Task: estimate the HSE06 + spin-orbit coupling result for SrAgScSe3 in P21/m.
Answer: thermoelectric power of the undoped crystal along its lowest-resistivity direction at 900 K 36 μV/K, S (undoped, second-best conducting axis, 900 K) -601 μV/K and undoped Seebeck coefficient along the third-best conducting direction at 900 K 132 μV/K

Q: What does r2SCAN shifted to the HSE06 gap give for Fr2NaYbF6 in Fm-3m?
A: The long-wavelength limit of the optical refractive index n∞ is 1.46, the electronic dielectric constant is 2.12, the index of refraction n for 589 nm light is 1.46, the Abbe number Vd is 150, the direct absorption onset at α = 1 μm⁻¹ is 8.55 eV and the calculated offset of the absorption onset above the band gap is 1.96 eV.

Q: What does r2SCAN+rVV10 give for cubic perovskite BaGeO3 in Pm-3m?
A: The formation energy from the elements is -2.41 eV atom⁻¹.

Task: estimate the r2SCAN result for Ti5C2S in Pmmn.
Answer: formation energy from the elements -0.92 eV atom⁻¹

Task: estimate the r2SCAN result for the Ag35Se(0001) surface in P-6m2.
Answer: surface formation energy 0.81 J m-2

Q: What does r2SCAN+rVV10 with HSE06 band edges give for a fluorine-for-selenium substitution (F_Se) in Mg2Al2Se5 in P-3m1 (site 2d at 1/3 2/3 0.81, in the growth that favours it most)?
A: The formation energy at the VBM for charge state +1 is -0.50 eV and the formation energy at the VBM for charge state -1 is 3.17 eV.

Q: What does HSE06 give for Ni5Ge in P2/m?
A: The spin polarisation near the Fermi level is -4.46 % and the largest on-site spin moment is 0.796 Bohr magnetons.

Q: What does HSE06 give for YNbGa in P4/nmm (on the lattice of YNbSi)?
A: The density of states within about 0.2 eV of the Fermi energy is 0.365 states/eV per atom.

Q: What does r2SCAN+rVV10 give for HfSnS4 in C2/m?
A: The valence-band hole effective mass at an angle of 10° to the reciprocal axis a* is 0.35 m₀, the hole mass along the b-axis is 2.6 m₀ and the hole effective mass at 10° from the c axis is 4.4 m₀.

Task: estimate the PBEsol result for Ni3PdCd8 in Pm-3m.
Answer: bulk modulus 85 GPa

Q: What does HSE06 + spin-orbit coupling give for electrons in SbSe in Imm2?
A: The peak thermoelectric power factor per relaxation time at 300 K is 21 ×10¹⁰ W/(m K² s), the peak thermoelectric power factor per relaxation time at 600 K is 55 ×10¹⁰ W/(m K² s) and the peak thermoelectric power factor per relaxation time at 900 K is 89 ×10¹⁰ W/(m K² s).

Q: What does EAM (force field) give for FePd4Ni4 in C2/m (-2% biaxial strain in the (100) plane)?
A: The ΔE vs. the undeformed cell is 8.018 meV per atom and the average of the two in-plane principal stresses (tension taken as positive) is -4.993 GPa.

Q: What does r2SCAN give for SrNi2Ga2 in P4/nmm?
A: The C11 is 138 GPa, the C12 is 48.0 GPa, the C13 is 74.0 GPa, the C33 is 104 GPa, the C44 is 36.3 GPa and the C66 is 14.5 GPa.

Q: What does r2SCAN+rVV10 give for LaTe2S in Cmcm?
A: The ε2^inter(3 eV) is 2.7 and the ε2^inter(5 eV) is 8.6.

Q: What does HSE06 give for a nitrogen-for-oxygen substitution complexed with a fluorine-for-oxygen substitution (N_O–F_O) in cubic scandium sesquioxide in Ia-3 (remark: the host may rearrange around F_O–N_O(+5))?
A: The total magnetization for charge state q = +5 is 1 Bohr magnetons.

Q: What does r2SCAN+U give for orthorhombic praseodymium orthochromite?
A: The bulk modulus is 189 GPa.

Q: What does PBEsol+D3(BJ) give for Ca3STe2 in I4/mmm?
A: The formation energy from the elements is -1.85 eV atom⁻¹.

Q: What does r2SCAN+U give for Cu2NiF5 in Cmcm?
A: The average self-force constant of Cu is 124 N/m, the average self-force constant of Ni is 227 N/m and the average self-force constant of F is 96 N/m.

Task: estimate the r2SCAN+rVV10 result for C2H4N4 in P21/c.
Answer: calculated direct gap Eg,dir 5.174 eV

Q: What does r2SCAN give for Sc2S in P63mc?
A: The μ_0M_s is 0.031 T and the spin polarisation at the Fermi level is 46 %.

Q: What does r2SCAN+rVV10 give for OsBrCl4 in P-1?
A: The electron effective mass m* is 19.00 m₀.

Q: What does r2SCAN+rVV10 give for ZnMn2SiS5 in P21/c?
A: The net magnetic moment μ is 0.00 μB/atom.

Q: What does r2SCAN shifted to the HSE06 gap give for BeSiO3 in Ibam?
A: The direct absorption onset at α = 1 μm⁻¹ is 8.87 eV, the calculated offset of the absorption onset above the band gap is 1.32 eV, the direct absorption onset at α = 10 μm⁻¹ is 9.35 eV, the direct optical absorption coefficient α at λ = 589 nm is 0.00 per μm and the maximum theoretical PV efficiency for a 0.5-micrometer-thick absorber (direct absorption only) is 0.0 %.

Task: estimate the r2SCAN result for δ-diyttrium trisulfide.
Answer: Bader partial charge averaged over Y sites 2.05 e and Bader partial charge averaged over S sites -1.36 e

Q: What does r2SCAN+rVV10 give for C10H14FeN4O12 in P-1 (at 4 GPa)?
A: The cell length a is 4.826 Å, the unit cell dimension b is 7.315 Å, the unit-cell edge length c is 9.172 Å, the ρ is 2.308 g cm⁻³, the average distance from each atom to its closest neighbor is 1.139 Å and the minimum first-shell coordination distance d_min of Fe is 2.001 Å.
Measurements on C10H14FeN4O12 (P-1) find a = 5.036, b = 9.626, c = 8.128 Å (292 K, X-ray diffraction, on the paper's own axes).

Q: What does HSE06 give for a phosphorus vacancy complexed with a zinc-for-indium substitution (V_P–Zn_In) in ZB indium monophosphide?
A: The metastable charge-state transition level (1+/2+) referenced to the VBM is 0.78 eV, the metastable charge-state transition level (1+/2+) under the CBM is 0.57 eV, the metastable charge-state transition level (0/1+) referenced to the VBM is 0.31 eV and the metastable charge-state transition level (0/1+) under the CBM is 1.04 eV.

Q: What does r2SCAN give for Y3GaSi3 in Imm2?
A: The spectral reflectance R(λ) at 450 nm is 46 %, the spectral reflectance R(λ) at 550 nm is 53 %, the spectral reflectance R(λ) at 633 nm is 50 % and the spectral reflectance R(λ) at 650 nm is 49 %.

Task: estimate the r2SCAN result for K2Zn(SeO3)2 in R-3m (at 300 K).
Answer: κL,a 2.1 W/m-K, lattice contribution to the b-axis thermal conductivity 2.1 W/m-K and lattice thermal conductivity along the c axis 1.1 W/m-K

Q: What does HSE06 + spin-orbit coupling give for the SiGe (Ge fraction 0.96875)–InGaP (In fraction 0.5625) heterointerface, strained to GaAs (110) (remark: this method failed a lab check: barrier for electrons)?
A: The conduction band step from Si0.03125Ge0.96875 to In0.5625Ga0.4375P is 0.182 eV.

Task: estimate the r2SCAN result for YIn(PO4)2 in I-4m2.
Answer: bulk modulus 152 GPa

Task: estimate the vdW-DF2 result for platinum(IV) selenide (PtSe2) in R-3m.
Answer: isotropic shear modulus μ (Hill approximation) 13.45 GPa, VRH Young's modulus 35.41 GPa, C11 109.3 GPa, C12 34.09 GPa and C13 12.17 GPa

Q: What does HSE06 give for Al2SbAs in I-42d?
A: The valence band complexity factor Nv*K* from HSE06 is 1.1, the minimum effective mass of holes over all directions at the HSE06 level is 0.45 m₀, the largest eigenvalue of the HSE06 hole effective mass tensor is 0.54 m₀, the smallest HSE06-calculated vertical energy distance from the hole band to the next band near the VB edge is 0.00 eV, the assured Nv*K* for holes (HSE06) is 1.1 and the assured m*_DOS,h (HSE06) is 0.53 m₀.